DFT results

| compound | symmetry | case | observed | theory | remark | formation energy [eV/atom] |
|---|---|---|---|---|---|---|
| orthorhombic La3Cu4Zn4 | Immm, #71 | - | - | r2SCAN | - | -0.25 |
| LiOH·H2O | C2/m | - | formation enthalpy = -788.01 kJ/mol for LiOH(H2O) (298.15 K) | r2SCAN | - | -1.36 |
| hexagonal VTaSi2 | P-6m2, #187 | - | - | PBEsol | - | 0.32 |
| orthorhombic La2CBr2 | Ibam, #72 | - | - | PBE | - | -1.22 |
| orthorhombic Ga5P2As3 | Imm2, #44 | - | - | r2SCAN | - | -0.48 |
| AgAl3 | P4/mmm | - | - | rSCAN | doubtful: it includes the strain energy of another functional's geometry | 0.01 |
| tetragonal WFe4NiAl4 | P4/nmm, #129 | - | - | r2SCAN | - | -0.27 |
| orthorhombic Pd3Be | Pnma, #62 | - | - | r2SCAN | - | -0.36 |
| tetragonal CsMgAs | P4/nmm, #129 | - | - | PBE | - | -0.67 |
| cubic Li3Ca | Pm-3m, #221 | - | - | PBE | - | 0.06 |
| Ge2OF2 | C2/m | - | - | r²SCAN+rVV10 | - | -1.83 |
| hexagonal ThZnGe | P6_3/mmc, #194 | - | - | r2SCAN | - | -0.69 |
| orthorhombic Li2MnSiO4 | Pmn2_1, #31 | - | - | r²SCAN+U | - | -2.63 |
| hexagonal CaIn2P2 | P-6m2, #187 | NSP calculation | - | r2SCAN | - | -0.71 |
| LiAlSi4O10 | P2/c | - | LiAlSi4O10 (petalite): formation enthalpy = -4886.5 kJ/mol (298.15 K) | r2SCAN | - | -3.03 |
| Li3SrReN3 | R-3 | - | - | r2SCAN | - | -0.79 |
| orthorhombic Fr2SnAs2 | Ibam, #72 | - | - | r²SCAN+rVV10 | - | -0.55 |
| CaNb2O6 | Aea2 | - | CaNb2O6 (Pbcn): formation enthalpy = -2664 kJ/mol (powder, 298.15 K) | r²SCAN+rVV10 | - | -3.17 |
| K2PtI6 | P4/mnc | - | - | PBE | - | -0.76 |
| orthorhombic LuPtSi | Pnma, #62 | - | - | r2SCAN | - | -1.27 |
| hexagonal ScGe2Cl6F | P-6m2, #187 | - | - | rev-vdW-DF2 | - | -1.51 |
| orthorhombic Rh2Sn | Pnma, #62 | - | - | PBE | - | -0.34 |
| tetragonal Nb4RuP | I422, #97 | - | - | r2SCAN | - | -0.52 |
| tetragonal TiTaMo2 | P4mm, #99 | - | - | MACE-MPA-0 (machine-learned potential) | - | -0.09 |
| cubic LiZnSb | - | - | - | r2SCAN | - | -0.46 |
| Zr12Mn5Bi | Immm | - | - | PBE | - | -0.07 |
| rhombohedral Tm2TeO6 | R-3, #148 | NSP calculation | - | r²SCAN+rVV10 | - | -2.72 |
| orthorhombic CuHg4Te5 | Imm2, #44 | NSP calculation | - | PBE | - | -0.13 |
| monoclinic Na2Ni3O6 | C2/m, #12 | - | - | r²SCAN+rVV10 | - | -1.35 |
| cubic Mo6ReRh | Pm-3, #200 | - | - | r2SCAN | - | 0.00 |
| K8HfTi3O12 | Amm2 | - | - | r2SCAN | - | -2.67 |
| LiFeAlSi | F-43m | no spin | - | r2SCAN | - | -0.10 |